SrTe2F10 (C2/c), electrons; r²SCAN+SOC; Seebeck coefficient at 900 K and a carrier concentration of 1e+18 cm⁻³: -719 uV/K; Seebeck coefficient at 900 K and a carrier concentration of 1e+19 cm⁻³: -520 uV/K; Seebeck coefficient at 900 K and a carrier concentration of 1e+20 cm⁻³: -323 uV/K; Seebeck coefficient at 900 K and a carrier concentration of 1e+21 cm⁻³: -132 uV/K
Sb4Se3S3 (Pmc2_1); a photovoltaic cell's simulation (drift-diffusion, with HSE06's gap and AMSET on r²SCAN's bands); PV cell open circuit voltage under laser light (λ = 405 nm): 1.18 V
PdRuF6 (R-3); DFT-r2SCAN; isochoric specific heat capacity (298 K): 0.515 J g⁻¹ K⁻¹
nordenskiöldine (CaSn(BO3)2); r²SCANh; cell volume per atom: 10.9 Å³ per atom; vs experiment: volume = 10.96 Å³/atom (diffraction)
C12H16O3 (P-1); r²SCAN+rVV10; minimum hydrogen–oxygen bond distance d_min: 0.97 angstrom; minimum carbon–hydrogen bond distance d_min: 1.08 angstrom; minimum carbon–oxygen bond distance d_min: 1.23 angstrom; C–C nearest-neighbor distance: 1.38 angstrom
TaNb2WS8 (Imm2); DFT (LDA); density of states within about 0.4 eV of the Fermi energy: 0.592 states/eV per atom
CuTaS3 (Pnma); DFT-HSE06; calculated VBM–CBM gap: 1.15 eV; vs experiment: optical gap = 1.0 eV (roughly, at an unstated temperature, by diffuse reflectance, on a powder)
La5Ge3C (P6_3/mcm); DFT-r2SCAN; 5d-projected local density of states at the Fermi level per eV per lanthanum atom: 0.68; 4f-projected local density of states at the Fermi level per eV per lanthanum atom: 0.12; 4s-projected local density of states at the Fermi level per eV per germanium atom: 0.010; 4p-projected local density of states at the Fermi level per eV per germanium atom: 1.13; 2p-projected local density of states at the Fermi level per eV per carbon atom: 0.85
NaScVF6 (P4_2nm); r²SCAN+U; electric field gradient V_zz at Na: 0.59 ×10²¹ V/m²; EFG asymmetry parameter η at the Na site: 0.95; size of the Na NMR quadrupolar coupling C_Q: 1.49 MHz; max. NQR freq. (Na): 0.849 MHz; electric field gradient V_zz at Sc: 1.83 ×10²¹ V/m²; EFG asymmetry parameter η at the Sc site: 0.79
CsCd4Sb3 (P4/mmm); r²SCAN+rVV10; ε″ (interband, 3 eV): 17; ε″ (interband, 5 eV): 6.2
Zr6Ru7Ga17 (Fm-3m), (331) surface; DFT-r2SCAN; E_surf: 1.72 J/m^2
CdVO3Cl (Pnma); r²SCAN+SOC; spin-splitting energy ΔE (VB): 0.00 meV; α (VB spin splitting): 0.00 eV Å; CB spin splitting: 0.00 meV; CB spin-splitting coefficient α: 0.00 eV Å